| Formula | Space group | System | Functional | Remark | Result | experimental value |
|---|---|---|---|---|---|---|
| MnVTe2 | R-3m | transition: Néel | PBE+U linear response, Monte Carlo | - | AFM transition temperature T_N from linear-response Jij 126 K | Mn0.5V0.5Te (alloy, NiAs type, P63/mmc): Néel temperature 205 K (neutron diffraction) |
| LuIr3B | P-6m2 | - | r²SCAN | - | theoretical density 17.33 g/cc; E_compound − E_competing phases 113 meV atom⁻¹; atomisation energy per atom 7.03 eV/atom; DOS at the Fermi level 0.76 per eV per atom | - |
| GaAs with Mg impurities at 10^16.6 cm⁻³, grown at 700 °C under conditions corresponding to 0.5 on a scale from anion-poor (0) to anion-rich (1) | - | - | HSE (33% exact exchange) defect and phase energies with PBEsol corrections in mass action | - | log10 of the solid solubility limit in atoms/cm³ 18.42; dopant chemical potential relative to saturation -0.695 eV | - |
| β-VTeO4 | - | - | r²SCANh | - | net magnetization 0.17 μB/atom | - |
| BaLa2ZnO5 | I4/mcm | - | r²SCAN | - | theoretical density 6.74 g/cc; E_compound − E_competing phases -18 meV atom⁻¹; atomisation energy per atom 5.91 eV/atom | - |
| NiAs-type ScTe | - | +1.2% [0001] uniaxial strain | MACE-MPA-0 (machine-learned potential) | - | minimum optical phonon frequency ω_min at the Γ point (imaginary modes negative) 108.8 cm-1 | - |
| Cs2K3Zn5As5 | Cm | - | r²SCAN+rVV10 | - | cell volume per atom 27.6 Å³ per atom | - |
| PbI2 | Pmmn | - | rev-vdW-DF2 | - | formation energy per atom -0.59 eV/atom | PbI2 (CdI2 type, P-3m1): formation enthalpy -41.85 kcal/mol (298 K) |
| K2Fe4O7 | P-31m | - | r²SCAN | - | theoretical density 4.32 g/cc; E_compound − E_competing phases 0 meV atom⁻¹; atomisation energy per atom 4.85 eV/atom | - |
| α-LaB3O6 | - | - | r²SCAN, of the electrons alone, at long wavelengths | - | n 1.777; optical anisotropy Δn 0.102 | refractive index 1.662 (monoclinic, single crystal, at 589 nm, least principal value) |
| antifluorite Na2O | - | - | GGA-PBE | - | computed smallest direct gap 1.930 eV | - |
| alpha-Ta5Si3 | I4/mcm | - | r²SCAN+rVV10 | - | formation energy per atom -0.68 eV/atom | formation enthalpy -335.4 kJ/mol |
| Rb5Co2F12 | P-1 | - | r²SCAN+U | - | theoretical density 3.75 g/cc; E_compound − E_competing phases 19 meV atom⁻¹ | - |
| CeS2 | Fm-3m | - | r²SCAN | - | computed VBM–CBM gap 0.99 eV | - |
| MgTi2NH | P3m1 | - | r²SCAN | - | formation energy per atom -0.85 eV/atom | - |
| Li3V3O8 | R-3m | - | r²SCAN+U | - | theoretical density 3.65 g/cc; E_compound − E_competing phases 110 meV atom⁻¹; DOS at the Fermi level 0.25 per eV per atom | - |
| FeF2 | C2/m | - | r²SCAN+U | - | formation energy per atom -2.42 eV/atom | FeF2 (P42/mnm): formation enthalpy -711.6 kJ/mol (298 K) |
| CaSiB5 | P4mm | - | r²SCAN, from the optical spectrum | - | conduction-electron plasma energy 4.87 eV | - |
| Cs2MgNiCl6 | P-3m1 | - | r²SCAN+rVV10 | - | formation energy per atom -2.02 eV/atom | - |
| KSbF4 | P-421m | - | r²SCAN+rVV10 | - | theoretical density 3.65 g/cc; atomisation energy per atom 3.97 eV/atom | - |
| chalcopyrite GaAlN2 | - | - | GGA-PBEsol | - | elastic tensor component C33 280.9 GPa; elastic tensor component C44 165.5 GPa; Poisson's ratio (Voigt–Reuss–Hill average) 0.258; Vickers hardness (empirical model) 16.97 GPa; polycrystalline longitudinal elastic wave velocity vl 8.525 km/s; speed of sound (shear waves, polycrystal) 4.867 km/s | - |
| Pb29O50 | C2/m | - | r²SCAN+rVV10 | - | net magnetization 0.00 μB/atom | - |
| 2H-TaS2 | - | bismuth atom occupying a sulfur lattice site (Bi_{S}), sublattice concentration 1/16 | MACE-MPA-0 (machine-learned potential) | doubtful: it includes the strain energy of another functional's geometry | substitutional energy 1.24 eV | - |
| IrO2 | P-3m1 | - | GGA-PBEsol | - | cell volume per atom 12.8 Å³ per atom | IrO2 (P42/mnm): volume 10.68 Å³/atom (diffraction) |
| zinc blende InP | - | -1% [111] uniaxial strain | GGA-PBEsol | - | minimum optical phonon frequency ω_min at the Γ point (imaginary modes negative) 297.4 cm-1; average κL at 300 K 61.84 W/m-K; κL perpendicular to c at 300 K 62.48 W/m-K; c-axis lattice thermal conductivity at 300 K 60.56 W/m-K; isotropic average of the lattice thermal conductivity tensor at 300 K in the absence of isotopic disorder 62.48 W/m-K | InP (F-43m): thermal conductivity 0.68 W/(cm K) (300 K, n-type); unstrained InP (zincblende, F-43m): thermal conductivity 68 W/(m K) (298 K) |
| ZnO | F-43m | - | GLLB-SC | - | electron effective mass m* 0.23 m0 | ZnO (hexagonal (C6v), P63mc): electron mass 0.28 m_e (single crystal) |
| TaNi6Ga | P4/mmm | - | r²SCAN | - | cell volume per atom 11.5 Å³ per atom | - |
| Na2Pd3AgIn2 | P-4m2 | - | r²SCAN | - | net magnetization 0.00 μB/atom | - |
| CsFeO2 | P41212 | - | r²SCAN | - | theoretical density 4.93 g/cc; atomisation energy per atom 4.54 eV/atom | - |
| zinc blende CdS | - | +1% (111) biaxial strain | GGA-PBEsol | - | polycrystalline longitudinal elastic wave velocity vl 4.143 km/s; speed of sound (shear waves, polycrystal) 1.937 km/s; Debye temperature from elastic constants 221.7 K | unstrained CdS (P63mc): longitudinal speed of sound 4.47 km/s, transverse speed of sound 1.79 km/s; unstrained CdS (hexagonal, P63mc): Debye temperature 215 K |
| AuAlSe2 | I-42d | - | GGA-PBE | - | net magnetization 0.00 μB/atom | - |
| MgS | Fm-3m | using the MgSe cell parameters | GW (G0W0@PBE) | - | computed smallest direct gap 4.029 eV | - |